compound, symmetry, experiment, method, result
Li2MnSnS4, Pc, -, r2SCAN meta-GGA, AFM–PM transition temperature TN 16 K; mean-field ordering temperature 21 K; θCW -28 K; width of the magnon spectrum 2.4 meV; maximum spin-wave velocity 1.5 km s⁻¹; minimum spin-wave velocity 1.2 km s⁻¹
Fr2AuCl4, P4/mmm, -, r2SCAN+rVV10, AFM–PM transition temperature TN 24 K; mean-field ordering temperature 45 K; θCW -45 K; width of the magnon spectrum 23 meV; maximum spin-wave velocity 19 km s⁻¹; minimum spin-wave velocity 1.6 km s⁻¹
MnGa2F6, C2/c, -, r2SCAN+U, AFM–PM transition temperature TN 2.5 K; mean-field ordering temperature 3.6 K; θCW -4.6 K; width of the magnon spectrum 0.42 meV; maximum spin-wave velocity 0.36 km s⁻¹; minimum spin-wave velocity 0.09 km s⁻¹
BaCuTe2O7, Ama2, -, r2SCAN meta-GGA, AFM–PM transition temperature TN 16 K; mean-field ordering temperature 71 K; θCW -76 K; width of the magnon spectrum 38 meV; maximum spin-wave velocity 31 km s⁻¹
BiScCr2O6, R3, -, r2SCAN+U, AFM–PM transition temperature TN 59 K; mean-field ordering temperature 89 K; θCW -52 K; width of the magnon spectrum 16 meV; maximum spin-wave velocity 4.4 km s⁻¹
K2OsCl4F2, I4/mmm, -, r2SCAN+rVV10, AFM–PM transition temperature TN 16 K; mean-field ordering temperature 21 K; θCW -25 K; width of the magnon spectrum 5.8 meV; maximum spin-wave velocity 3.8 km s⁻¹; minimum spin-wave velocity 2.9 km s⁻¹
Ti2Mn2Rh2GaAl, P-4m2, -, r2SCAN meta-GGA, AFM–PM transition temperature TN 435 K; mean-field ordering temperature 567 K; θCW -698 K; width of the magnon spectrum 100 meV; maximum spin-wave velocity 41 km s⁻¹
LiFePO4, Pnma, "Néel temperature = 50 K (from magnetic susceptibility and thermal expansion, on a single crystal), Curie-Weiss temperature = -78 K (give or take 15, a mean over directions, from the magnetic susceptibility, on a single crystal)", r2SCAN+U, AFM–PM transition temperature TN 6.9 K; mean-field ordering temperature 12 K; θCW -16 K; width of the magnon spectrum 1.8 meV; maximum spin-wave velocity 0.82 km s⁻¹; minimum spin-wave velocity 0.24 km s⁻¹
C10H8MnO6, C2/c, -, r2SCAN+rVV10, AFM–PM transition temperature TN 14 K; mean-field ordering temperature 36 K; θCW -36 K; width of the magnon spectrum 3.8 meV; maximum spin-wave velocity 2.0 km s⁻¹; minimum spin-wave velocity 0.69 km s⁻¹
FrYMnTe3, Cmcm, -, r2SCAN meta-GGA, AFM–PM transition temperature TN 92 K; mean-field ordering temperature 189 K; θCW -224 K; width of the magnon spectrum 22 meV; maximum spin-wave velocity 15 km s⁻¹